Formula	Symmetry	System	Method	Remark	Result	observed
Cu2CdO2	#122	-	HSE06 hybrid DFT	-	theoretical minimum direct band gap 1.64 eV	-
KAgCl3	R-3c	-	r²SCAN+rVV10	-	volume 25 Å^3/atom	-
CaPt2Zn2	#139	-	phonons alone in r²SCAN, at 300 K	-	electron λ_mfp (300 K, r2SCAN) 13.7 nm	-
AuI2Br	#92	-	r²SCAN+rVV10	-	principal component of the electric field gradient at the iodine nucleus 97.00 10²¹ V/m²; EFG asymmetry parameter η at I 0.37; highest ¹²⁷I NQR frequency 472.1 MHz	-
CoO2	-	2D sheet, bilayer, 0° twist, O over deeper-lying O	r²SCAN+rVV10	-	theoretical energy band gap 0.0 eV	-
body-centered tetragonal In	-	-	GGA-PBEsol	-	phonon-limited basal-plane resistivity at 300 K 7.558 uOhm cm; phonon contribution to the c-axis resistivity at 300 K 8.081 uOhm cm; electron-phonon mass enhancement parameter λ 0.926; electron MFP at 300 K 9.433 nm	resistivity 8.33 μΩ cm (in the basal plane, 298 K), resistivity 8 μΩ cm (tetragonal, single crystal, along c, 298 K), electron–phonon coupling constant 0.834 (fct, tunnelling spectroscopy)
U4ZrN5	#87	-	r2SCAN meta-GGA	-	ρ_calc 13.15 g/cm³; energy of cohesion 6.74 eV per atom; N(EF) 0.82 per eV per atom	-
GdPt3P	#129	-	r2SCAN meta-GGA	-	formation energy -1.1 eV per atom	-
Sc2Ti2O7	#12	-	r2SCAN meta-GGA	-	ρ_calc 3.43 g/cm³; energy of cohesion 6.95 eV per atom	-
PX-phase PbTiO3	-	-	r²SCAN+rVV10	-	volume 14 Å^3/atom	volume 14.65 Å³/atom (293 K, diffraction)
Fr2AuBr5	P4/mmm	-	r2SCAN meta-GGA	-	ρ_calc 5.38 g/cm³; energy relative to competing phases 42 meV atom⁻¹; N(EF) 0.32 per eV per atom	-
cubic BaF2	#225	-	GGA-PBEsol	without LO-TO splitting	highest optical phonon frequency at Γ 248 1/cm	highest zone-centre phonon 240.9 cm⁻¹ (fluorite, single crystal, 300 K, Raman spectroscopy)
GeSi15	#38	ε_biax = -1.6% in the (010) plane	GFN1-xTB (tight binding)	-	strain energy 6.127 meV atom⁻¹; avg. in-plane stress (+ = tension) -2.798 GPa	-
Ta2Fe3P	#194	-	r2SCAN meta-GGA	-	formation energy -0.4 eV per atom	-
KMnAs	#129	-	a test of r²SCAN+rVV10's magnetic order (no splitting calculated)	-	mean altermagnetic spin-splitting energy calculated with the HSE06 hybrid functional 0.000 eV	-
ZrCO4	I41/amd	-	GGA-PBEsol	without LO-TO splitting	highest optical phonon frequency at Γ 980 1/cm	-
Ge7Si	Pmm2	+1.5% biaxial strain in the (100) plane	HSE06 hybrid DFT	-	theoretical energy band gap 0.5 eV	-
Zn8Ga	#162	-	r2SCAN meta-GGA	-	ρ_calc 7.29 g/cm³; energy relative to competing phases 44 meV atom⁻¹; energy of cohesion 1.58 eV per atom; N(EF) 0.27 per eV per atom	-
LaNiGeN	#129	-	r2SCAN meta-GGA	-	volume 16 Å^3/atom	-
Sc2ZnGe	#225	-	r2SCAN meta-GGA	-	ρ_calc 5.18 g/cm³; energy relative to competing phases 181 meV atom⁻¹; energy of cohesion 3.90 eV per atom; N(EF) 0.53 per eV per atom	-
NbMoAlC	#187	-	r2SCAN meta-GGA	-	bulk modulus B0 193 GPa	-
SnGeS4	P3m1	In substituting for Sn, 1 in 4	r²SCAN+rVV10	-	total spin magnetic moment of the cell 0.992 μ_B; largest local spin magnetic moment μ_spin 0.093 μ_B	-
TiCu2Hg	#225	-	r2SCAN meta-GGA	-	formation energy 0.0 eV per atom	-
ReOs4Al3	#229	-	r2SCAN meta-GGA	-	ρ_calc 15.46 g/cm³; energy of cohesion 6.66 eV per atom; N(EF) 0.365 per eV per atom	-